According to r²SCAN, chalcopyrite silver thiogallate [No. 122] has a volume of 21.7 Å³ per atom. When it is measured, the volume is 21.30 Å³/atom (diffraction).

According to r²SCAN+rVV10, C32H20Br4N6NiS4 [P-1] has a volume of 12.3 Å³ per atom.

According to r²SCAN, ScHfW4 [F-43m] has a volume of 18.2 Å³ per atom.

At the r²SCAN level, Sn7Mn4Tm4 [No. 139] shows a volume of 22.1 Å³ per atom. In the lab, it shows a volume of 21.54 Å³/atom (diffraction).

At the r²SCAN+D3(BJ) level, PtSnHfSe6 [No. 146] ((0001) biaxial strain, ε = -2.4%) shows a volume of 24.2 Å³ per atom.

According to SCAN, antifluorite rubidium monoxide has a volume of 25.5 Å³ per atom. Experimentally, it has a volume of 25.52 Å³/atom (diffraction).

According to r²SCAN, ordered Si0.5Ge0.25Sn0.25 [No. 156] (at p = 0.5 GPa) has a volume of 23.9 Å³ per atom.

According to r²SCAN+rVV10, Cs7O2Br3 [I4/mmm] has a volume of 39.3 Å³ per atom.

According to r²SCAN+rVV10, TaSnLaO6 [No. 33] has a volume of 13.2 Å³ per atom.

According to r²SCAN+D3(BJ), Au2CaO4 [No. 88] has a volume of 12.8 Å³ per atom. In experiments on Au2CaO4 (I41/a), the volume is 12.86 Å³/atom (diffraction).

At the GGA-PBEsol level, Li2AgAsTe4 [No. 121] shows a volume of 29.2 Å³ per atom.

At the HSE12 level, lanthanum disilicate [No. 12] shows a volume of 14.6 Å³ per atom. Measurements on La2Si2O7 (P-1) find a volume of 13.17 Å³/atom (diffraction).